DFT-r2SCAN predicts that Ba2CuZn2 (space group C2/m) has a calculated band gap of 0.0 eV. DFT-HSE06 predicts that aluminium oxide (Al2O3) (space group Pbca) has a calculated band gap of 7.7 eV. In experiments on Al2O3 (phase not stated), the band gap is 8.8 eV (approximate). r2SCAN+rVV10 with HSE06 band edges predicts that indium niobate (110) on a selenium (10-10) substrate has a valence offset (film less substrate) of -2.31 eV and a conduction offset (film less substrate) of 0.98 eV. PET-OMAD-S (machine-learned potential) gives LiLuRuH6 (space group F-43m) a volume of 8 Å³ per atom. DFT (LDA) predicts that Ga4Te3Se (space group P3m1) has a lowest optical phonon at the zone centre (negative if imaginary) of 19.04 cm⁻¹. DFT-r2SCAN gives Y2Cu4GaAl3 (space group P-4m2) a permittivity at 633 nm (ε1) of -8.1 and a permittivity at 633 nm (ε2) of 6.9. r2SCAN+U+rVV10 predicts that ZnMnBr4 (space group R-3m) has an electron effective mass of 0.82 electron masses. r2SCAN+U predicts that ZnFeGaO4 (space group Imma) has a vibrational free energy (50 K) of 67 meV/atom, a vibrational free energy (100 K) of 66 meV/atom, a vibrational free energy (200 K) of 58 meV/atom, a vibrational free energy (298 K) of 44 meV/atom, a vibrational free energy (600 K) of -38 meV/atom and a vibrational free energy (1000 K) of -201 meV/atom. r2SCAN+rVV10 gives Sn2Te5 (space group C2/m) (at 300 K) a median speed (heat carriers along the best direction) of 1.1 km/s and a median lifetime (heat carriers along the best direction) of 7.1 ps. DFT-r2SCAN predicts that Ba2Sr6PdPt (space group Fm-3m) has a field gradient Vzz (Ba) of 0.00 ×10²¹ V/m², a field gradient Vzz (Sr) of -8.03 ×10²¹ V/m², a field gradient's asymmetry (Sr) of 0.00, a quadrupole coupling size (Sr) of 59.2 MHz, a highest NQR line (Sr) of 9.87 MHz and a field gradient Vzz (Pd) of 0.00 ×10²¹ V/m². r2SCAN+rVV10 predicts that Si0.88P0.12O2.06 glass (remark: a learned potential made the glass) has a mean Born charge (O) of -1.59 e, a mean Born charge (P) of 3.37 e and a mean Born charge (Si) of 3.25 e. r2SCAN + SOC predicts that electrons in BaTaSe3 (space group P63/mmc) (remark: The undoped crystal's own electrons and holes change the coefficient by 10 μV/K or more up to 10²¹ per cm³ at 300 K, up to 10²¹ at 600 K and up to 10²¹ at 900 K, and the second set's often at heavier doping and lower temperature too. Those values, of which some even have their sign reversed, hang on the overlap, and on giving electrons and holes the same relaxation time. r2SCAN can close a real gap) has a Seebeck coefficient at 900 K (doping 1e+18 per cm³) of 3 μV/K, a Seebeck coefficient at 900 K (doping 1e+19 per cm³) of 3 μV/K, a Seebeck coefficient at 900 K (doping 1e+20 per cm³) of 4 μV/K and a Seebeck coefficient at 900 K (doping 1e+21 per cm³) of 8 μV/K. r2SCAN+rVV10 with HSE06 band edges gives a Va_Te center in wurtzite magnesium telluride (space group P6_3mc) (remark: further charges may be stable) a zero phonon line (hole capture at charge +1) of 1.77 eV, a relaxation energy (hole capture at charge +1) of 1.20 eV, a mean phonon energy (hole capture at charge +1) of 19 meV, a lower bound on the Huang Rhys factor (hole capture at charge +1) of 63.9 and a classical barrier to nonradiative capture (hole capture at charge +1) of 0.07 eV. DFT-r2SCAN gives VFeNiGa (space group F-43m) a colour CIELAB (L*) of 80, a colour CIELAB (a*) of 0.00, a colour CIELAB (b*) of -2 and a colour CIELAB (C*) of 2. r2SCAN+rVV10 with HSE06 band edges gives AgScO2 (0001) on a NaErS2 (10-14) substrate (remark: 4f levels left out) a valence offset (film less substrate) of 0.79 eV and a conduction offset (film less substrate) of 1.18 eV. PBEsol+D3(BJ) gives CdZn2S2Se (space group R3m) a formation energy of -0.7 eV per atom. DFT-r2SCAN predicts that LiMnOs3 (space group P4/nmm) has a largest atomic moment of 3.96 μB, a magnetisation of 0.00 T, a size of the spin polarisation at Fermi level of 0.00 % and a lead of parallel spins over the best other order of -238 meV per magnetic atom. DFT-r2SCAN predicts that Ti3Ir4Al8 (space group Fm-3m) has a states at the Fermi level per eV per atom of its element (Ti 3d) of 0.79, a states at the Fermi level per eV per atom of its element (Ir 5d) of 0.22 and a states at the Fermi level per eV per atom of its element (Al 3p) of 0.15. DFT-r2SCAN predicts that YRuIn (space group P-62m) has a volume of 21 Å³ per atom. DFT-r2SCAN gives Y5Sn3 (space group I4/mcm) a formation energy of -0.8 eV per atom. As measured, Y5Sn3 (P63/mcm) has a formation enthalpy of -582.4 kJ/mol (calorimetry). DFT-PBEsol predicts that CdHgMg5S7 (space group R3m) has a lowest optical phonon at the zone centre (negative if imaginary) of 20.95 cm⁻¹. DFT-r2SCAN predicts that the L12 Fe3Ge (211) surface has a surface energy of 2.0 J/m². DFT-HSE06 predicts that P substituting for O (site 1 of 2) in LuH2O2Cl (space group Pnma) (1 in 16) (remark: doubtful: the result may have an error that comes from the set-up or the analysis) has a largest spin moment on one atom of 0.106 μB. DFT-r2SCAN predicts that BaMg4 (space group I4/mmm) has a quadrupole coupling size (Mg) of 2.77 MHz and a highest NQR line (Mg) of 0.789 MHz. rMS-RPBEl predicts that Mg2Ti4CN (space group P-3m1) (-2% strain applied along the [0001] axis) has a density of states within about 0.2 eV of the Fermi level of 0.628 states/eV per atom, an energy relative to the unstrained cell of 3.762 meV/atom and a uniaxial stress, positive in tension of -3.966 GPa. DFT-r2SCAN gives YIrO4 (space group P2_1/c) a highest mode slope of 4.4 cm-1/GPa, a highest mode Gruneisen parameter of 1.04, a least Gruneisen parameter of modes from 50 cm-1 of -0.8 and a bulk modulus of 169 GPa. DFT-r2SCAN gives FeMo3S8 (space group Pm) a shear modulus of 25 GPa and a Young's modulus of 62 GPa. DFT-r2SCAN gives URuH5 (space group Immm) a colour CIELAB (L*) of 60, a colour CIELAB (a*) of 12, a colour CIELAB (b*) of 0.00 and a colour CIELAB (C*) of 12. r2SCAN+rVV10 predicts that the (010) surface of Tl2Cu2ZrTe4 (space group C222) has a surface energy of 0.3 J/m². DFT-r2SCAN gives La2IrPdAs2O2 (space group P-4m2) (remark: metallic, and in good metals electrons carry most of the heat) a bulk over shear modulus of 2.67, a longitudinal sound speed of 4.08 km/s, a transverse sound speed of 2.04 km/s, a mean sound speed of 2.29 km/s, a Debye temperature of 257 K and a minimum lattice thermal conductivity of 0.65 W/(m K). DFT-HSE06 gives the Va_B-C_B complex in hexagonal boron nitride (remark: v_B(-3) may not be converged; v_B can rearrange into a lower defect) a binding energy (positive if they attract) (Fermi level at the conduction band's bottom) of 1.51 eV. DFT-r2SCAN gives orthorhombic perovskite barium titanium oxide an energy above hull of 0.0 meV/atom, a cohesive energy of 6.46 eV/atom and a density of 5.95 g/cm³. Measurements on BaTiO3 (tetragonal, P4mm) find a density of 6000 kg/m³.